First-principles data

Within HSE, ordered Zr0.5Ti0.5NCl in #11 is found to have a calculated smallest direct gap of 2.24 eV. Within GGA-PBE, Rb3Ca2H7 in I4/mmm is found to have a mass per unit volume of 2.33 g cm⁻³, an energy relative to competing phases of 12 meV per atom and a cohesive energy of the solid of 2.18 eV per atom. Within r2SCAN+rVV10, BaAl2Ge2 in I4/mmm is found to have a mass per unit volume of 4.77 g cm⁻³, a cohesive energy of the solid of 4.06 eV per atom and a N(EF) of 0.185 per eV per atom. Tl2HgHfSe4 in #15 was studied in r²SCAN, where its effective electron mass mn* in the direction of lowest mass equals 0.23 m_0, its m*e along the heaviest axis equals 6.94 m_0, its m*_DOS,e equals 1.78 m_0, its CB to CB+1 separation ΔE at the CBM k-point equals 0.39 eV, its smallest splitting between the lowest and next conduction bands near the conduction band minimum equals 0.28 eV and its splitting between the spin-up and spin-down conduction band minima equals 0.00 eV. Within r²SCAN, V3WMn8Al2Si2 in #123 is found to have an E_f of -0.28 eV per atom. Within r²SCAN, CsInH2 in #63 is found to have a cell volume per atom of 26.6 Å^3/atom. Within optB88-vdW, ordered Ga0.5Al0.5N in #123 (uniaxial strain ∥ [001]: -2%) is found to have a strain-induced change in total energy of 3.141 meV per atom and a uniaxial stress (+ tensile, − compressive) of -5.617 GPa. MoTiN2 in #160 was studied in PET-MAD-S 1.6 (machine-learned potential), where its GH equals 37.70 GPa, its E_VRH equals 106.9 GPa, its c11 equals 265.1 GPa, its c12 equals 144.7 GPa, its c13 equals 198.1 GPa and its c33 equals 441.7 GPa. BeHgS2 in #156 was studied in GGA-PBEsol (remark: doubtful), where its mean electronic dielectric constant ε∞ equals 7.728 and its long-wavelength refractive index n∞ averaged over polarisation directions equals 2.780. Within GGA-PBEsol, LiCd2 in #191 (with the lattice vectors of LiAg2) is found to have a frequency of the lowest Γ-point optical mode (negative values denote imaginary frequencies) of -64.73 1/cm. Within LDA, rock-salt NbC in Fm-3m is found to have a density of states within about 0.2 eV of the Fermi energy of 0.360 states/eV per atom, an average vF of 8.200 10⁵ m/s, an isotropically averaged Drude plasma energy of 7.556 eV and an orientation-averaged ρλ product of 7.084 10⁻¹⁶ Ω m². Within r²SCAN, silver(I) iodate (AgIO3) in #62 is found to have a cell volume per atom of 15.4 Å^3/atom. In the lab, AgIO3 (Pca21) shows a volume of 15.94 Å³/atom (diffraction). Within r²SCAN, La4NiTl12 in Im-3m is found to have a cell volume per atom of 27.3 Å^3/atom. brucite-type iron(II) hydroxide was studied in r2SCAN+rVV10, where its mass per unit volume equals 3.69 g cm⁻³, its energy relative to competing phases equals 84 meV per atom and its cohesive energy of the solid equals 4.20 eV per atom. Experimentally, it has a density of 3.4 g/cm³ (given as specific gravity) and a cohesive energy of 1918.9 kJ/mol (298.15 K, atomisation enthalpy at 298 K). Within GGA-PBEsol, a (010)-oriented surface of Fe5Ni in #65 (3.9 Å slab) is found to have a density of states within about 0.2 eV of the Fermi energy of 1.167 states/eV per atom, a spin polarisation of the electronic states near the Fermi level of -55.55 % and a highest spin moment of any atom of 2.702 Bohr magnetons. Within r2SCAN+rVV10, Sr2Lu3As3 in #139 is found to have a mass per unit volume of 6.40 g cm⁻³, an energy relative to competing phases of 63 meV per atom, a cohesive energy of the solid of 4.58 eV per atom and a N(EF) of 0.34 per eV per atom.